Simulation summary

Task: estimate the r²SCAN+U+rVV10 result for NiRh2F12 (P-1).
Answer: magnetic moment 0.00 μB/atom

Task: estimate the PBEsol result for a double perovskite La2NiTiO6(010) slab (8.3 Å film).
Answer: magnetic moment 0.20 μB/atom

Q: What does r2SCAN give for K12 O6 W1 (Im-3m)?
A: The magnetic moment is 0.08 μB/atom.

Task: estimate the r2SCAN result for O24 Re4 Sr11 (I4_1/a).
Answer: magnetic moment 0.05 μB/atom

Task: estimate the r²SCAN+rVV10 result for Be1 Mn3 Te4 (P3m1) (remark: not the ground state).
Answer: magnetic moment 1.88 μB/atom

Q: What does r2SCAN give for Co1 Mo2 Ni6 (C2/m)?
A: The magnetic moment is 0.00 μB/atom.

Task: estimate the r2SCAN result for As1 Li1 O1 U1 (P4/nmm).
Answer: magnetic moment 0.50 μB/atom

Task: estimate the r²SCAN+U+rVV10 result for Br8 Fe2 Hg1 Rb1 (P-1).
Answer: magnetic moment 0.00 μB/atom

Q: What does PBEsol give for Sr2FeCuO4 (C2/m) (at 4.5 GPa)?
A: The magnetic moment is 0.00 μB/atom.

Q: What does HSE06 give for Co1 Cu7 (Fm-3m) (remark: not the ground state)?
A: The magnetic moment is 0.26 μB/atom.

Q: What does r²SCAN+rVV10 give for C6H18Cr2N12 (R-3) (+1.6% uniaxial strain along [1-100])?
A: The magnetic moment is 0.16 μB/atom.

Task: estimate the r2SCAN result for Mn1 Pt1 Si1 (P-6m2).
Answer: magnetic moment 1.24 μB/atom
Measurements on Mn1 Pt1 Si1 (Pnma) find a saturation moment per atom of 0.9667 μB (powder, in a saturating field, 1.8 K, SQUID magnetometry).